Simulation summary

InS [R-3m], +4.5% shear strain between [11-20] and [0001] by SevenNet-0+D3(BJ) (machine-learned potential) (remark: without LO-TO splitting) => highest phonon wavenumber at q = 0 (without LO–TO splitting) 307 cm-1; vs experiment: unstrained InS (Pnnm): highest zone-centre phonon = 317.6 cm⁻¹ (single crystal, 300 K, Raman scattering)